First-principles data

- Ta2CO (P3m1, no. 156): HSE calculated band gap 0.0 eV
- Cs2Ag2TiS4 (C222, no. 21): HISS calculated band gap 2.7 eV [experiment: Cs2Ag2TiS4 (P42/mcm): band gap 2.44 eV (optical absorption)]
- NbTiC2 (P4/mmm, no. 123), in the unit cell of ZrTiC2: HSE calculated band gap 0.0 eV
- LiAgCrO4 (I-4, no. 82), +3.6% strain applied along the [001] axis: evGW@r2SCAN calculated band gap 5.6 eV
- CaTa2N4 (Cmcm): HSE calculated band gap 1.2 eV
- BeGeN2 (Pna21, no. 33): r²SCAN calculated band gap 4.1 eV [experiment: BeGeN2 (Pmc21): band gap 4.9 eV (powder, diffuse reflectance)]
- C6H12FeN8O8 (P-1, no. 2): HSE calculated band gap 2.9 eV
- Ti4SnC2Se(11-20) slab (P-6m2, no. 187), 8.0 Å thin film: HSE calculated band gap 0.0 eV
- RbPaAs2 (R-3m, no. 166): HSE calculated band gap 1.9 eV
- NbOsTe4 (Pmn21, no. 31): HSE calculated band gap 0.0 eV
- Ti3Zn2Si (P4/mmm, no. 123), in the unit cell of Ti3Zn2Ga: HSE calculated band gap 0.0 eV
- A15 V3Si (Pm-3n), -3% uniaxial strain along [110], other dimensions held: DFT-LDA calculated band gap 0.0 eV [experiment: unstrained V3Si (Pm-3n): band gap 0 eV (a metal, no gap)]
- Ti2TaFe (P4/mmm, no. 123): GGA-PBEsol calculated band gap 0.0 eV
- Zn2GaAl3O8 (R-3m, no. 166), (0001) in-plane biaxial strain of -1.2%: B3PW91 calculated band gap 5.9 eV
- Ag5GaBr8 (I-4m2, no. 119): r2SCAN+rVV10 calculated band gap 1.9 eV
- Li3MgGeP3 (Cc, no. 9): r2SCANh calculated band gap 2.0 eV